Task: give the experimental result for C7H9ClN3O3 (P-1, 46 atoms per cell, 100 K, diffraction).
Answer: unit cell volume 461 Å³

Q: What unit cell volume has been measured for Co (bcc, Im-3m, 2 atoms per cell)?
A: 23 Å³.

Q: What unit cell volume has been measured for Sr2RhO4 (K2MgF4 type, I4/mmm, 14 atoms per cell)?
A: 191 Å³.

Q: What unit cell volume has been measured for BaCuF4 (Cmc21, 24 atoms per cell)?
A: 347 Å³.

Q: What unit cell volume has been measured for C10H6BrNO2 (P-1, 40 atoms per cell, 122 K, diffraction)?
A: 474 Å³.

Task: give the experimental result for C7H6N6O2 (P-1, Z = 2, 295 K, diffraction).
Answer: unit cell volume 444 Å³

Task: give the experimental result for CuH6C6N4 (P21/c, 68 atoms per cell, 123 K, diffraction).
Answer: unit cell volume 721 Å³

Task: give the experimental result for CoP2H8O10 (P21/c, 42 atoms per cell, diffraction).
Answer: unit cell volume 382 Å³

Task: give the experimental result for PbTe (rock-salt, Fm-3m, Z = 4).
Answer: unit cell volume 268 Å³

Task: give the experimental result for YNiSn (Pnma, 12 atoms per cell, diffraction).
Answer: unit cell volume 244 Å³

Task: give the experimental result for BaZrO3 (perovskite, Pm-3m, 5 atoms per cell).
Answer: unit cell volume 73 Å³

Q: What unit cell volume has been measured for K2CuF4 (K2MgF4 type, I4/mmm, Z = 2)?
A: 220 Å³.